Calculated properties

With r2SCAN, we obtain for PrV2O6(IO3) (space group Pbcm) (at 300 K) a lattice thermal conductivity κ_L of an individual 100 nm crystallite along the a axis of 1.3 W/m-K, a κ_L ∥ b (within one 100 nm grain) of 1.1 W/m-K and a lattice thermal conductivity κ_L of an individual 100 nm crystallite along the c axis of 2.9 W/m-K.

With r2SCAN+rVV10 with HSE06 band edges, we obtain for the MgSe(100)/Li2Te(111) heterointerface an E_v(film) - E_v(substrate) of -0.582 eV and an E_c(film) - E_c(substrate) of -0.965 eV.

With r2SCAN shifted to the HSE06 gap, we obtain for Na2AmIO6 (space group R-3, no. 148) a computed onset energy in excess of the band gap E_g of 0.02 eV, a direct absorption onset at α = 10 μm⁻¹ of 3.19 eV, an optical absorption coefficient for vertical transitions at a wavelength of 589 nm of 0.00 per μm and an ideal solar cell efficiency for a 0.5 μm thick absorber with direct absorption only of 8.0 %.

Calculations on hole-type charge carriers in B3 BeSe with r2SCAN with spin–orbit coupling yield a maximum power factor per unit relaxation time (PF/τ) at 300 K of 7.3 ×10¹⁰ W/(m K² s), a maximum power factor per unit relaxation time (PF/τ) at 600 K of 26 ×10¹⁰ W/(m K² s) and a maximum power factor per unit relaxation time (PF/τ) at 900 K of 54 ×10¹⁰ W/(m K² s).

With PBEsol, we obtain for Nb2WMo (space group P4mm, no. 99) an intrinsic resistivity at 300 K of 4.5 μΩ·cm.

Calculations on HgAl2GeI8 (space group C2/m) with r2SCAN+rVV10 yield a per-atom electron population of the occupied Hg(5d) states of 10, an occupied Hg 5d band centre relative to the VBM of -4.18 eV, a per-atom electron population of the occupied Al(3p) states of 1.7, a per-atom electron population of the occupied Ge(4s) states of 2.0, an occupied Ge 4s band centre relative to the VBM of -7.14 eV and a per-atom electron population of the occupied Ge(4p) states of 1.8.

With r2SCAN+rVV10, we obtain for Bi4Ge3O12(100) grown on Zr3GeO8(001) a shortest distance across the interface of 1.77 Å.

With AMSET without the carriers' screening of phonons (r2SCAN's bands fitted to HSE06's, with spin-orbit coupling), we obtain for SrCaSn (space group Pnma, no. 62) a POP share of the total electron scattering rate at 600 K (pure crystal) of 95 %, an n-type power factor anisotropy at 600 K (AMSET, best-axis peak over worst-axis value at the same doping) of 2.6, an n-type PF_max at 600 K (AMSET, best axis) of 20.8 μW/(cm K²), a σ (AMSET, n_e = 10¹⁹ cm⁻³, T = 600 K) of 89 S/cm and an electron mobility at n = 10¹⁹ cm⁻³ and 600 K (AMSET) of 55 cm²/(V s).

Calculations on Sb-121 Moessbauer spectrometry of K3Ga2Sb2 (space group Immm, no. 71) with r2SCAN+rVV10 yield a Sb Mössbauer isomer shift with respect to InSb of 0.54 mm/s, a signed quadrupole coupling constant (QCC) of Sb of -6.74 mm/s, an EFG V_zz (Sb) of 15.4 ×10²¹ V/m² and a η_Q(Sb) of 0.51.

Calculations on cobalt in an interstitial position in amorphous O63.64Zr18.18Al18.18 with HSE06 (remark: this method missed its lab check; a learned potential made the glass; often inside a band) yield a σ of the vertical level E − E_V over sites, q = +2 → +3 of 0.34 eV.

Calculations on YAu6Ga (space group C2/m, no. 12) with r2SCAN yield an EFG V_zz (Y) of 2.57 ×10²¹ V/m², a η_Q(Y) of 0.18, an EFG V_zz (Ga) of -7.79 ×10²¹ V/m², a η_Q(Ga) of 0.59, a magnitude of e²qQ/h at the Ga site of 32.2 MHz and a highest NQR transition frequency for Ga of 17.0 MHz.

Calculations on Ca6Bi2AsP (space group P21/c, no. 14) with r2SCAN+rVV10 yield a bulk modulus of 40 GPa.

With HSE06+D3, we obtain for C4H8N2O4 (space group C2/m) a lattice parameter a of 8.013 Å, a b-axis lattice constant of 10.45 Å, a crystallographic density D_x of 1.479 g cm⁻³, an average nearest-neighbour interatomic distance of 1.125 Å, a β (conventional cell) of 110.1 deg and a shortest N–neighbor distance in the first coordination shell of 1.030 Å. Measurements on C4H8N2O4 (C2/m) find a = 8.205, b = 10.506, c = 4.146 Å (X-ray diffraction, on the paper's own axes).

Calculations on F on O's site in ZnAs2O4 (space group P21/c) (site 4e at 0.5 0.24 0.69) with r2SCAN+rVV10 with HSE06 band edges yield a full width at half maximum of the emission band at 300 K for hole capture at charge 0 of 0.69 eV.

With EAM (force field), we obtain for beta-W(110) surface (film thickness 11.6 Å) a surface energy per unit area of 2.02 J m-2. When W (Im-3m) is measured, the mean surface energy is 2.9 J/m² (crystal-vapor).

With r2SCAN, we obtain for SrAg2F4 (space group Cmmm, no. 65) a hole effective mass along the c axis of 1.2 m_0 and a hole effective mass along the a axis of 2.6 m_0.